RbLiTeO3·2H2O in P1; r²SCAN (remark: without LO-TO splitting); highest optical phonon frequency at Γ 3221 cm^-1
MnMoTeO6 in P21212; r2SCAN+U+rVV10 (remark: without LO-TO splitting); highest optical phonon frequency at Γ 971 cm^-1
CaBiO2Cl in P21/m; r²SCAN (remark: without LO-TO splitting); highest optical phonon frequency at Γ 592 cm^-1
BaHfSb2O8 in C2/m, lattice parameters set to BaHfAs2O8 values; r2SCAN+D3(BJ)-ATM (remark: without LO-TO splitting); highest optical phonon frequency at Γ 879 cm^-1
Sr2CuGe2O7 in P-421m; r²SCAN (remark: without LO-TO splitting); highest optical phonon frequency at Γ 837 cm^-1
Ba3Lu4O9 in R3, +1.2% (10-10) biaxial strain; r²SCAN (remark: without LO-TO splitting); highest optical phonon frequency at Γ 670 cm^-1
V3Se in Pm-3n; GGA-PBEsol (remark: without LO-TO splitting); highest optical phonon frequency at Γ 324 cm^-1
Ag2POF5 in Imm2, lattice parameters set to Ag2AsOF5 values; r²SCAN (remark: without LO-TO splitting); highest optical phonon frequency at Γ 922 cm^-1
AgC2N3 in Pnma; r2SCAN+rVV10 (remark: has imaginary modes; without LO-TO splitting); highest optical phonon frequency at Γ 2347 cm^-1
chalcopyrite CuGaTe2 in I-42d, +3% uniaxial strain along [110], other dimensions held; HSE (remark: without LO-TO splitting); highest optical phonon frequency at Γ 204 cm^-1
BeMg3S2Se2 in R3m; r²SCAN (remark: without LO-TO splitting); highest optical phonon frequency at Γ 582 cm^-1
sphalerite-type CdTe; GGA-PBEsol (remark: without LO-TO splitting); highest optical phonon frequency at Γ 141 cm^-1; vs experiment: highest zone-centre phonon 141 cm⁻¹ (Raman scattering)
Cr2Ru3Sn in P4/mmm; GGA-PBEsol (remark: without LO-TO splitting); highest optical phonon frequency at Γ 299 cm^-1
ZnCoSi2O6 in C2/c; r2SCAN+U (remark: without LO-TO splitting); highest optical phonon frequency at Γ 1062 cm^-1
AuAgSb4 in P2/m; GGA-PBEsol (remark: without LO-TO splitting); highest optical phonon frequency at Γ 135 cm^-1
WPtCu in P4/nmm, +2% (110) biaxial strain; GGA-PBEsol (remark: without LO-TO splitting); highest optical phonon frequency at Γ 222 cm^-1